Computed values

Task: estimate the PBEsol result for CoCuAl2 (Fm-3m).
Answer: lowest optical phonon frequency at Γ (imaginary shown as negative) 158.8 1/cm, average linear CTE at 300 K 12.83 ppm/°C, Grüneisen constant γ at 300 K 1.976, constant-pressure heat capacity at 300 K 93.00 J/(mol K) and standard entropy at 298.15 K 107.96 J/(mol K)

Task: estimate the PET-OMAD-S (machine-learned potential) result for epsilon-titanium hydride (TiH2) (I4/mmm).
Answer: lowest optical phonon frequency at Γ (imaginary shown as negative) 1152 1/cm, average linear CTE at 300 K 10.32 ppm/°C, Grüneisen constant γ at 300 K 1.920, constant-pressure heat capacity at 300 K 27.999 J/(mol K) and standard entropy at 298.15 K 27.876 J/(mol K)
As measured, it has a heat capacity of 30.3 J/(mol K) (298.15 K) and a standard entropy of 29.7 J/(mol K) (298.15 K). As measured, TiH2 (Fm-3m) has a linear thermal expansion coefficient of 12.53 10⁻⁶/K (powder, 303 to 673 K, in-situ EXAFS).

Q: What does PBEsol give for Nb<sub>2</sub>TiC<sub>3</sub> (Immm)?
A: The lowest optical phonon frequency at Γ (imaginary shown as negative) is 192.4 1/cm, the average linear CTE at 300 K is 5.420 ppm/°C, the Grüneisen constant γ at 300 K is 1.745, the constant-pressure heat capacity at 300 K is 109.86 J/(mol K) and the standard entropy at 298.15 K is 95.64 J/(mol K).

Q: What does PBEsol give for ordered InP<sub>0.5</sub>As<sub>0.5</sub> (I-42d)?
A: The lowest optical phonon frequency at Γ (imaginary shown as negative) is 55.01 1/cm, the average linear CTE at 300 K is 4.288 ppm/°C, the Grüneisen constant γ at 300 K is 0.544, the constant-pressure heat capacity at 300 K is 46.54 J/(mol K) and the standard entropy at 298.15 K is 71.82 J/(mol K).

Q: What does PET-OMAD-S (machine-learned potential) give for NaTl-type LiCd (Fd-3m)?
A: The lowest optical phonon frequency at Γ (imaginary shown as negative) is 119.8 1/cm, the average linear CTE at 300 K is 26.54 ppm/°C, the Grüneisen constant γ at 300 K is 1.560, the constant-pressure heat capacity at 300 K is 47.76 J/(mol K) and the standard entropy at 298.15 K is 69.34 J/(mol K).
Experiment gives it a linear thermal expansion coefficient of 38 10⁻⁶/K (293 K).

Task: estimate the PET-OMAD-S (machine-learned potential) result for Al<sub>3</sub>PN<sub>2</sub> (P3m1).
Answer: lowest optical phonon frequency at Γ (imaginary shown as negative) 132.7 1/cm, average linear CTE at 300 K 4.572 ppm/°C, Grüneisen constant γ at 300 K 0.822, constant-pressure heat capacity at 300 K 107.64 J/(mol K) and standard entropy at 298.15 K 86.94 J/(mol K)

Task: estimate the PBEsol result for half-Heusler magnesium silver antimonide (MgAgSb).
Answer: lowest optical phonon frequency at Γ (imaginary shown as negative) 137.6 1/cm, average linear CTE at 300 K 16.18 ppm/°C, Grüneisen constant γ at 300 K 1.844, constant-pressure heat capacity at 300 K 74.28 J/(mol K) and standard entropy at 298.15 K 118.92 J/(mol K)
When it is measured, the linear thermal expansion coefficient is 21 10⁻⁶/K (300 to 693 K, high-temperature powder X-ray diffraction).

Q: What does PBEsol give for KLiSe (P4/nmm)?
A: The lowest optical phonon frequency at Γ (imaginary shown as negative) is 91.33 1/cm, the average linear CTE at 300 K is 27.97 ppm/°C, the α<sub>⊥c</sub>(300 K) is 29.21 ppm/°C, the linear thermal expansion coefficient parallel to the c axis at 300 K is 25.50 ppm/°C, the Grüneisen constant γ at 300 K is 1.364 and the constant-pressure heat capacity at 300 K is 71.70 J/(mol K).

Q: What does PET-OMAD-S (machine-learned potential) give for Cu3Au-type NbIr<sub>3</sub>?
A: The lowest optical phonon frequency at Γ (imaginary shown as negative) is 136.4 1/cm, the average linear CTE at 300 K is 6.045 ppm/°C, the Grüneisen constant γ at 300 K is 2.044, the constant-pressure heat capacity at 300 K is 96.24 J/(mol K) and the standard entropy at 298.15 K is 135.36 J/(mol K).

Task: estimate the PBEsol result for FeSi-type ruthenium monosilicide (RuSi).
Answer: lowest optical phonon frequency at Γ (imaginary shown as negative) 162.8 1/cm, average linear CTE at 300 K 5.601 ppm/°C, Grüneisen constant γ at 300 K 1.402, constant-pressure heat capacity at 300 K 43.20 J/(mol K) and standard entropy at 298.15 K 44.86 J/(mol K)

Q: What does PET-OMAD-S (machine-learned potential) give for TiTaC<sub>2</sub> (P4/mmm)?
A: The lowest optical phonon frequency at Γ (imaginary shown as negative) is 227.9 1/cm, the average linear CTE at 300 K is 7.000 ppm/°C, the α<sub>⊥c</sub>(300 K) is 7.228 ppm/°C, the linear thermal expansion coefficient parallel to the c axis at 300 K is 6.545 ppm/°C, the Grüneisen constant γ at 300 K is 2.007 and the constant-pressure heat capacity at 300 K is 72.12 J/(mol K).

Q: What does PBEsol give for L12 ScAl3 (Pm-3m) (at 15 GPa)?
A: The lowest optical phonon frequency at Γ (imaginary shown as negative) is 294.1 1/cm, the average linear CTE at 300 K is 7.198 ppm/°C, the Grüneisen constant γ at 300 K is 1.351, the constant-pressure heat capacity at 300 K is 85.72 J/(mol K) and the standard entropy at 298.15 K is 77.52 J/(mol K).
In experiments on ScAl3 (Pm-3m) at ambient pressure, the linear thermal expansion coefficient is 16 10⁻⁶/K (polycrystal, 298 to 1173 K, push-rod dilatometry).